First-principles data

Experiment gives HfSi (Pnma) a volume of 16.97 Å³/atom (diffraction).
Q: What does r2SCAN-L give for FeB-type HfSi?
A: The volume is 16.9 Å³/atom.